DFT results

Task: estimate the DFT-r2SCAN result for tetragonal Mg₃Ir₅Si₂ (P4/mbm).
Answer: atomic volume 15 A^3/atom

Task: estimate the PET-OMat-S (machine-learned potential) result for orthorhombic Hf₃Zr (Cmmm).
Answer: atomic volume 23 A^3/atom

Q: What does DFT-HSE06 give for cubic Ta₃Zn (Pm-3n)?
A: The atomic volume is 17 A^3/atom.

Experiment gives Mg3P2 (Pn-3m) a volume of 20.75 Å³/atom (diffraction).
Task: estimate the DFT-HSE06 result for trigonal Mg₃P₂ (magnesium phosphide) (P-3m1).
Answer: atomic volume 19 A^3/atom